Task: estimate the r2SCAN meta-GGA result for the interface between Ag3Sb and Si(110).
Answer: interface energy per unit area 0.74 J m⁻²

Q: What does r2SCAN meta-GGA give for alpha-BaZr(PO4)2 (remark: has imaginary modes)?
A: The phonon ω_min (imaginary modes negative) is -36 cm^-1 and the phonon cutoff frequency is 1192 cm^-1.

Q: What does r2SCAN meta-GGA give for orthorhombic Cu2AsS3 [Cmc21, no. 36]?
A: The Bader volume averaged over Cu sites is 13.5 Å³, the Bader volume averaged over As sites is 20.9 Å³ and the Bader volume averaged over S sites is 23.4 Å³.

Task: estimate the r2SCAN+rVV10 result for monoclinic Ba8GeN2 [C2/m, no. 12].
Answer: ρ × λ (worst axis) 130 ×10⁻¹⁶ Ω m² and spin polarization P of the electric current -31 %

Q: What does r2SCAN with spin–orbit coupling give for orthorhombic CuNiGeS4 [Imma, no. 74]?
A: The orbital moment per Cu atom (M ∥ a) is 0.004 μ_B and the orbital moment per Ni atom (M ∥ a) is 0.042 μ_B.

Task: estimate the r2SCAN+rVV10 result for orthorhombic CoSe [Pmmn, no. 59].
Answer: E_f -0.20 eV per atom
In the lab, CoSe (P63/mmc) shows a formation enthalpy of -14.6 kcal/mol (298 K).

Q: What does HSE06 with spin–orbit coupling give for tetragonal TaN [I41md, no. 109]?
A: The undoped thermopower S at 600 K with relaxation time inversely proportional to the DOS is 613 uV/K and the undoped thermopower S at 900 K with relaxation time inversely proportional to the DOS is 418 uV/K.

Task: estimate the r2SCAN meta-GGA result for Pd6Pt2Au3 [P-1].
Answer: magnetic moment per atom 0.20 μB per atom

Q: What does r2SCAN meta-GGA give for orthorhombic Nb8Ge [Fmmm, no. 69]?
A: The bandwidth of hyperbolic dispersion is 0.00 eV and the mean imaginary dielectric constant ε₂ due to interband transitions at wavelengths of 800 to 2500 nm is 81.

Task: estimate the r2SCAN meta-GGA result for orthorhombic Na2ZnSiO4 [Pna21, no. 33].
Answer: Bader volume averaged over Na sites 8.7 Å³, Bader volume averaged over Zn sites 11.1 Å³, Bader volume averaged over Si sites 2.9 Å³ and Bader volume averaged over O sites 17.2 Å³

Q: What does r2SCAN+U give for monoclinic Sr2CoTeO6 [P21/c, no. 14]?
A: The TN is 16 K, the magnetic ordering temperature in the mean-field approximation is 32 K, the Weiss temperature θW is -73 K, the width of the magnon spectrum is 9.5 meV, the maximum spin wave speed c_max is 1.4 km s⁻¹ and the slowest magnon speed is 0.64 km s⁻¹.
As measured, Sr2CoTeO6 (P21/c) has a Néel temperature of 15 K (on a powder).

Task: estimate the r2SCAN meta-GGA result for BaCuAs2 [Fmm2].
Answer: mean atomic volume 24.4 A^3/atom

Q: What does HSE06 hybrid DFT give for RbMn5S8 [P1]?
A: The calculated E_gap is 0.99 eV.

Task: estimate the r2SCAN meta-GGA result for rhombohedral Sn2AsS [R-3m, no. 166] (uniaxial strain ε = -2.4% along [11-20]).
Answer: N(E) within ~0.2 eV of EF 0.455 states/eV per atom, average vF 7.193 10⁵ m/s and uniaxial tensile stress (negative in compression) -1.345 GPa

Q: What does r2SCAN with spin–orbit coupling give for orthorhombic Cs2AgCuBr4 [Fddd, no. 70]?
A: The spin splitting ΔEVB is 0.00 meV, the valence-band linear Rashba/Dresselhaus spin-splitting coefficient is 0.00 eV Å, the CB spin splitting is 0.00 meV and the conduction-band spin-splitting coefficient α is 0.00 eV Å.

Task: estimate the Meep, on r2SCAN with the gap of HSE06 result for monoclinic Sr2GdBiO6 [P21/c, no. 14].
Answer: wire-grid polarization extinction ratio (PER) at 248 nm 12.1 dB and transmittance of the wire-grid polarizer at 248 nm 56 %

Task: estimate the r2SCAN+rVV10 result for Sn(100) on a Nb-ended Nb2AlC(0001) substrate.
Answer: work of separation W_sep 3.38 J m⁻², contact angle 0 degrees and film–substrate separation 2.33 Å

Q: What does r2SCAN+rVV10 give for monoclinic MnS6Br2 [C2/m, no. 12]?
A: The magnetic moment per atom is 0.00 μB per atom.

Task: estimate the r2SCAN meta-GGA result for Sc2NiCu [Fm-3m] (spin-orbit: if heavy).
Answer: electrical resistivity due to phonon scattering at 300 K in the direction of highest conductivity (r²SCAN plus any spin-orbit coupling correction) 16.40 micro-ohm cm, resistivity along the most resistive direction divided by that along the least resistive (r²SCAN, any spin-orbit correction included) 1.00, electron-phonon resistivity at 77 K in the Ziman approximation 2.96 micro-ohm cm, relative increase in electron-phonon resistivity with temperature at 300 K in r²SCAN (spin-orbit correction included, if any) 0.355 % per K, electron transport relaxation time τtr at 300 K (Drude model, r2SCAN, incl. any SOC correction) 9.2 fs and r2SCAN plasma energy including any spin-orbit correction 5.69 eV

Q: What does r2SCAN meta-GGA give for orthorhombic SrAu6Zn6 [Immm, no. 71]?
A: The absorption cross section per unit volume of a small sphere in water from 400 to 700 nm is 15 μm²/μm³ and the absorption cross section per unit volume of a small sphere in water from 700 to 1350 nm is 2.4 μm²/μm³.

Task: estimate the r2SCAN meta-GGA result for tetragonal Ta3Sn [P4/mmm, no. 123].
Answer: real relative permittivity (n² − k²) at 633 nm 4.7 and imaginary part of the dielectric function at 633 nm 23

Task: estimate the r2SCAN meta-GGA result for orthorhombic MgSi [Cmcm, no. 63].
Answer: ρ × λ (worst axis) 27.2 ×10⁻¹⁶ Ω m²

Q: What does r2SCAN meta-GGA give for cubic Sc4IrAl [F-43m, no. 216]?
A: The bare plasma frequency ωpl is 1.11 eV, the √⟨v_F²⟩ is 1.31 ×10⁵ m/s, the ρ0 × λ is 61.1 ×10⁻¹⁶ Ω m² and the spin polarization P of the electric current is 6 %.

Task: estimate the DFT (PBEsol) result for orthorhombic FrK3Br4 [Cmmm, no. 65].
Answer: G_Hill 6.99 GPa, aggregate Young's modulus Y (VRH) 18.02 GPa, VRH Poisson's ratio 0.289, longitudinal sound velocity vl (polycrystalline) 2.587 km s⁻¹ and transverse sound velocity vt of the polycrystalline aggregate 1.410 km s⁻¹

Task: estimate the HSE06 with spin–orbit coupling result for conduction-band electrons in tetragonal Ag2BeGeO4 [I-4, no. 82].
Answer: Seebeck coefficient (1e+18 cm⁻³ doping, 900 K) -502 uV/K, Seebeck coefficient (1e+19 cm⁻³ doping, 900 K) -307 uV/K and Seebeck coefficient (1e+20 cm⁻³ doping, 900 K) -132 uV/K

Task: estimate the r2SCAN meta-GGA result for tetragonal RbYS4 [P4/nbm, no. 125].
Answer: electron band mass 0.64 m_e

Task: estimate the r2SCAN+rVV10 result for orthorhombic WO2F2 [Pmc21, no. 26].
Answer: mean atomic volume 19.2 A^3/atom

Q: What does r2SCAN+U give for tetragonal Ca2CuO2F2 [I4/mmm, no. 139]?
A: The energy above hull (E_hull) is 13 meV per atom and the theoretical density is 4.08 g/cm³.

Task: estimate the r2SCAN shifted to the HSE06 gap result for rhombohedral Y3InO6 [R-3, no. 148].
Answer: optical absorption edge at 1 μm⁻¹ (direct transitions only) 5.44 eV, calculated onset energy in excess of the band gap Eg 0.24 eV, optical absorption edge at 10 μm⁻¹ (direct transitions only) 6.28 eV, coefficient of direct absorption for 589 nm light 0.00 per μm and ideal solar cell efficiency for a 0.5 μm thick absorber with direct absorption only 0.0 %

Q: What does r2SCAN+rVV10 give for the Zr3Ge(110)/TaB2(0001) interface?
A: The work of separation W_sep is 6.48 J m⁻², the shortest distance across the interface is 2.39 Å and the ΔΦ (Zr3Ge relative to TaB2) is -2.57 eV.

Task: estimate the r2SCAN meta-GGA result for rhombohedral Li4Re3O8 [R-3m, no. 166].
Answer: E_f -1.88 eV per atom

Task: estimate the DFT-LDA result for triclinic Na2CdSnSeS3 [P1, no. 1].
Answer: harmonic mean of the directional hole effective masses 0.581 m_e